Simulation summary

Compound & Symmetry & Case & Functional & Remark & Result & experimental value \\
\hline
amorphous Si60B40 oxynitride with 46% N & - & - & r2SCAN+rVV10 & a learned potential made the glass & longitudinal sound speed c$_{L}$ 7.41 km/s; S-wave velocity 4.28 km/s & - \\
CoFeSb$_{4}$O$_{12}$ & Cmmm, orthorhombic & - & hybrid DFT (HSE06) & - & magnitude of the largest Fe magnetic moment within atomic spheres 3.47 μB; magnitude of the largest Co magnetic moment within atomic spheres 2.63 μB & - \\
orthorhombic Ag$_{2}$CeS$_{3}$ & Cmmm & - & DFT (r2SCAN) & - & main component V$_{zz}$ of the EFG tensor at Ag -3.38 ×10²¹ V/m²; η$_{Q}$(Ag) 0.35 & - \\
Fr3Ag3As2 & R-3m & - & r2SCAN+rVV10 & - & Bader volume averaged over Fr sites 40.7 Å³; Bader volume averaged over Ag sites 26.4 Å³; Bader volume averaged over As sites 33.8 Å³ & - \\
Na$_{3}$Pd$_{3}$In$_{2}$ & P-62m, hexagonal & - & DFT (r2SCAN) & - & volume per atom 19.8 Å³ per atom & - \\
WTe3Se8 & R-3m & - & rev-vdW-DF2 & - & softest optical mode frequency at q = 0 (negative if unstable) 47.14 cm^-1 & - \\
TiMnAuP & P4/mmm, tetragonal & - & r2SCAN+rVV10 & the magnetic order is undecided & largest site-resolved magnetic moment 2.17 μB; magnetization 0.37 T; magnitude of the spin polarization at the Fermi level 33 %; FM stabilisation energy against the most favourable competing order 2 meV per magnetic atom & - \\
Sc$_{2}$GeS$_{5}$ & Imm2, orthorhombic & - & hybrid DFT (HSE06) & - & calculated E$_{g}$ 2.20 eV & - \\
Ca(BH4)2 & P42/m & - & DFT (r2SCAN) & - & ΔE$_{hull}$ 9 meV per atom; cohesive energy (E$_{coh}$) 3.41 eV/atom; ρ$_{calc}$ 1.19 g/cc & Ca(BH4)2 (phase not stated): density 1.069 g/cm³ \\
TiSe$_{2}$ & R-3m, rhombohedral & at 8 GPa & HSE06+D3(BJ) & - & average DOS within approximately ±0.2 eV of the Fermi level 0.199 states/eV per atom; mean Fermi speed 6.002 10⁵ m/s & - \\
CoTa$_{2}$S$_{6}$ & Pm, monoclinic & - & r2SCAN+rVV10 & - & ρ$_{calc}$ 6.00 g/cc; cohesive energy (E$_{coh}$) 5.43 eV/atom; density of states at the Fermi energy 0.164 per eV per atom & - \\
CoNi5 & Amm2 & - & PBEsol+DMFT & - & largest paramagnetic-state d-shell local moment at long times 1.163 μB; largest instantaneous d-electron local moment 1.714 μB; quasiparticle mass enhancement factor m*/m$_{b}$ 2.377 & - \\
TiCuGa & P6$_{3}$/mmc, hexagonal & - & DFT (r2SCAN) & - & formation energy -0.38 eV/atom & - \\
orthorhombic LiGaS$_{2}$ & - & - & DFT (r2SCAN) & - & average ħω_LO 49 meV & - \\
P4/nmm LaCuOS(102) grown on Pbam PbZrO$_{3}$(100) & - & - & r2SCAN+rVV10 with HSE06 band edges & - & barrier height for holes going from LaCuOS to PbZrO$_{3}$ 0.52 eV; barrier height for electrons going from PbZrO$_{3}$ to LaCuOS -0.15 eV & - \\
olivine-type MgAl$_{2}$S$_{4}$ & - & Eu dopant on a Mg site, in the growth that favours it most & r2SCAN with HSE06 band edges & - & formation energy (charge +1, Fermi level at VBM) -0.49 eV; formation energy (charge 0, Fermi level at VBM) 1.09 eV; formation energy (charge -1, Fermi level at VBM) 5.21 eV & - \\
FrInBr$_{3}$ & P-3, trigonal & - & r2SCAN+rVV10 & - & ΔE$_{hull}$ 15 meV per atom; ρ$_{calc}$ 4.77 g/cc; E$_{form}$ (SOC) -1.392 eV/atom & - \\
Sr$_{2}$GaNbO$_{6}$ & I4/m, tetragonal & - & DFT-PBEsol & - & ρ$_{calc}$ 5.916 g/cc; average nearest-neighbour interatomic distance 2.103 Å; lattice constant a 5.544 Å; lattice parameter c 7.924 Å; average of the 6 shortest interatomic distances from the Ga site 1.981 Å & a = 5.575 Å (X-ray powder diffraction) \\
MgFeSnF$_{6}$ & C2, monoclinic & - & r2SCAN+U & - & paramagnetic Curie temperature θ$_{p}$ -0.76 K & - \\
Cu4TeS3 & Pmn21 & - & DFT (r2SCAN) & - & plasma frequency 3.32 eV; root-mean-square Fermi velocity 3.44 ×10⁵ m/s; ρ$_{0λ}$ product 16.6 ×10⁻¹⁶ Ω m²; min. plasma freq. 3.02 eV; maximum plasma energy ħω_p 3.84 eV; figure of merit ρλ along the optimal transport axis 12.7 ×10⁻¹⁶ Ω m² & - \\
Tl$_{3}$Sr$_{2}$PaTe$_{6}$ & C2/m, monoclinic & - & r2SCAN+rVV10 & - & ΔE$_{hull}$ 0.0 meV per atom; cohesive energy (E$_{coh}$) 3.85 eV/atom; ρ$_{calc}$ 6.72 g/cc; E$_{form}$ (SOC) -1.087 eV/atom & - \\
YScSiO$_{5}$ & C2/c, monoclinic & temperature: 300, mass of: Y, mass: 45.0 & Boltzmann equation in r2SCAN, with Y's mass set to 45 & - & share of κ$_{lat}$ due to interband phonon tunnelling at 300 K (r2SCAN, Boltzmann equation, mass substitution on one element) 14.45 %; four-phonon contribution to the total scattering rate of heat-carrying phonons at 300 K with one element's mass modified (BTE, r2SCAN) 7.0 %; phonon mean free path at 50% cumulative lattice thermal conductivity at 300 K (BTE, r2SCAN, one element's mass changed) 29.5 nm; a-axis lattice thermal conductivity κ$_{lat}$ at 300 K with mass substitution on one element (r2SCAN, phonon BTE) 4.66 W/m-K; b-direction κ$_{ph}$ at 300 K from the Peierls–Boltzmann equation at the r²SCAN level, with one element assigned a different atomic mass 4.91 W/m-K; c-axis lattice thermal conductivity at 300 K from the Boltzmann transport equation in r2SCAN with the atomic mass of one element altered 4.61 W/m-K & - \\
Sm3Ru2In & Cmcm & (010) surface & RPBE & - & N adsorption energy (RPBE) -0.66 eV & - \\
VBrCl & P3m1, trigonal & - & r2SCAN+U+rVV10 & - & Bader volume averaged over V sites 11.7 Å³; Bader volume averaged over Br sites 31.2 Å³; Bader volume averaged over Cl sites 27.7 Å³ & - \\
amorphous Si74Te26 oxide & - & - & r2SCAN+rVV10 & a learned potential made the glass & minimum thermal conductivity at 300 K (Cahill-Pohl model) 0.86 W/m-K; high-temperature minimum thermal conductivity (Cahill model) 0.94 W/m-K; longitudinal sound speed c$_{L}$ 4.60 km/s; S-wave velocity 2.73 km/s & - \\
Zn2KBO3Cl2 & R32 & - & DFT-PBEsol & - & softest optical mode frequency at q = 0 (negative if unstable) 44.09 cm^-1 & - \\
Nb3Ge on Si(001) & - & - & r2SCAN with HSE06 band edges & - & E$_{c}$ − E$_{F}$ at the interface 0.26 eV; E$_{F}$ − E$_{v}$ at the interface 0.86 eV & - \\
rock-salt PbSe & Fm-3m, cubic & (1 0 0) slab, PbSe-terminated, with PbSe beneath, from the bulk band edges & r2SCAN+rVV10 & - & CBM depth below vacuum 3.85 eV & PbSe (Fm-3m): surface electron affinity 4.2 eV \\
CsPu(AsO$_{4}$)$_{2}$ & P-3, trigonal & - & DFT (r2SCAN) & - & calculated E$_{g}$ 1.23 eV & - \\
MoMnIr6 & P4/mmm & - & DFT (r2SCAN) & - & average interband ε₂ between 800 and 2500 nm 59 & - \\
MnAuZn$_{2}$ & I4/mmm, tetragonal & - & DFT (r2SCAN) & - & magnetic moment per atom 1.01 μB/atom & - \\
MoPt & Pmma & +3% biaxial strain in the (001) plane & HSEsol & - & average DOS within approximately ±0.2 eV of the Fermi level 0.525 states/eV per atom; mean Fermi speed 4.568 10⁵ m/s & - \\